Calculated properties

* BaSr$_3$O$_4$ in Cmmm: PBEsol+D3(BJ) volume 17.3 Å3/atom
* Rh$_2$Si in Pnma: MACE-MPA-0 (machine-learned potential) volume 13.4 Å3/atom
* Li$_3$MgRh$_4$Zn$_4$ in Cm: r2SCAN+SOC volume 13.4 Å3/atom
* V$_2$Fe$_4$GeSi in P4/mmm: r²SCAN volume 11.5 Å3/atom
* Mn$_4$VN$_5$ in I4/mmm: r²SCAN volume 9.2 Å3/atom
* HgZnS$_2$ in Cm: r²SCAN volume 22.5 Å3/atom
* Sc$_3$MgPd$_2$ in P4/mmm: r²SCAN volume 19.6 Å3/atom
* antiperovskite Ca$_3$SnO in Pm$\bar{3}$m: r2SCAN-L volume 22.2 Å3/atom [lab value: volume 22.59 Å³/atom (diffraction)]
* Y$_2$Co$_5$Cu$_5$ in Pmmm: r²SCAN volume 14.1 Å3/atom
* SrSnTeO$_6$ in P$\bar{3}$1c: r²SCAN volume 14.6 Å3/atom
* brannerite-type ZnV2O6 in C2/m: r²SCAN volume 11.1 Å3/atom [lab value: ZnV2O6 (C2): volume 11.07 Å³/atom (diffraction)]
* SrMgAg$_5$ in I$\bar{4}$m2: r²SCAN volume 20.7 Å3/atom
* Sc$_3$GeS$_2$ in P$\bar{3}$m1: r2SCAN+D3(BJ)-ATM+SOC volume 18.7 Å3/atom
* Ag$_2$Te in P$\bar{3}$m1: r2SCAN+rVV10 volume 23.5 Å3/atom [lab value: Ag2Te (P21/c): volume 22.58 Å³/atom (295 K, diffraction)]
* ScGe in Cmcm: HSE06 volume 19.0 Å3/atom
* ReMn22B6 in Cm: r²SCAN volume 11.2 Å3/atom
* BaSrZn in P4/mmm: PET-MAD-S 1.6 (machine-learned potential) volume 40.3 Å3/atom
* SrCo3(PO4)3 in Imma: r2SCAN+U volume 11.9 Å3/atom
* Sc$_3$AuGa$_2$AlGe$_2$ in Amm2: r²SCAN volume 17.9 Å3/atom
* RuZnSn in I4/mmm: r²SCAN volume 16.7 Å3/atom
* C$_{20}$H$_{22}$CuO$_4$ in P$\bar{1}$: r2SCAN+rVV10 volume 9.0 Å3/atom [lab value: volume 9.38 Å³/atom (200 K, diffraction)]
* V$_3$Pd$_2$Pt in P4/mmm: rSCAN volume 13.9 Å3/atom
* Y$_2$Sc$_3$Pd$_2$ in C2/m: r²SCAN volume 23.7 Å3/atom
* Li$_4$CuNb$_5$O$_{10}$ in P$\bar{6}$m2: r2SCAN+U volume 9.9 Å3/atom
* Cr$_5$Al$_2$C$_3$ in R$\bar{3}$m: r²SCAN volume 10.8 Å3/atom
* MgSc$_3$N$_4$ in Pm$\bar{3}$m: GGA-PBEsol volume 11.0 Å3/atom
* Rb2CaZnF6 in Fm-3m: r²SCAN volume 15.6 Å3/atom
* C$_2$H$_{12}$Ga$_2$N$_2$ in P2$_1$/c: r2SCAN+rVV10 volume 9.3 Å3/atom
* Mg2Zn2Se3Te in P3m1: BEEF-vdW volume 27.3 Å3/atom
* RbAgRuBr$_6$ in C2: r2SCAN+rVV10 volume 33.5 Å3/atom
* NiB$_4$ in R$\bar{3}$m: r²SCAN volume 7.3 Å3/atom
* SnSi$_5$ in C2/m: ωB97X volume 21.3 Å3/atom